Simulation summary

Formula	Space group	System	Theory	Result	experiment
Ag₂PbSeS	I4cm	-	r2SCAN+rVV10	hole mass (in the ab plane) 0.25 m_e; hole mass (along c) 2.7 m_e	-
SrYLuF8	C2/m	-	r²SCAN	formation energy -4.41 eV/atom	-
LaLu₃O₆	R3	-	DSH	calculated smallest direct gap 7.117 eV	-
BaLaLuTiO₆	Pc	-	r²SCAN	bulk modulus 161 GPa	-
CeVSbO6	P-31c	-	HSE06	calculated band gap 1.34 eV	-
BaLaCrO₄	I4mm	300 K	r2SCAN+U	lattice thermal conductivity (a) 4.4 W/(m K); lattice thermal conductivity (b) 4.4 W/(m K); lattice thermal conductivity (c) 3.3 W/(m K)	-
BaPt2Ge2	C2/c	-	r²SCAN	interband ε2 (0.5 eV) 29; interband ε2 (0.75 eV) 26; interband ε2 (1 eV) 29; interband ε2 (1.25 eV) 26; interband ε2 (1.5 eV) 19; interband ε2 (2 eV) 14	-
TaV2Au2	I4/mmm	-	r²SCAN	states at Fermi level with spin-orbit coupling 0.59 per eV per atom	-
BaVN₃(100)	Cmcm	4.2 Å thin film	PBEsol+DMFT	largest lasting moment of a d shell in the paramagnet 0.164 μB; largest instantaneous moment of a d shell 1.695 μB	-
SrBi2S4	Cmcm	-	r2SCAN+rVV10	shear modulus 27.2 GPa; Young's modulus 71.3 GPa; Poisson ratio 0.31; density 5.78 g/cm³; hydrostatic bulk modulus 62.9 GPa; universal anisotropy index 0.61	-
Sr₂Ag₂TeSeF₂	P4mm	-	r²SCAN	hole mass (in the ab plane) 0.49 m_e	-
GeSe	I4/m	-	rVV10	volume 29.2 Å³/atom	GeSe (Pnma): volume = 22.57 Å³/atom (diffraction)
CsRbHfMoN4	P213	(201) surface	r²SCAN	surface energy 1.44 J/m2	-
C₅H₈O₄	C2/c	-	r2SCAN+rVV10 shifted to the HSE06 gap	refractive index at 589 nm (at 29° from c) 1.54; refractive index at 589 nm (at 18° from a) 1.62; refractive index at 589 nm (along b) 1.64	-
Rh₂Pt₃	R-3m	-	PBEsol	formation energy -0.01 eV/atom	-
C₈H₄ClN₂OTl	P2₁/c	-	r2SCAN+rVV10	formation energy 0.04 eV/atom	-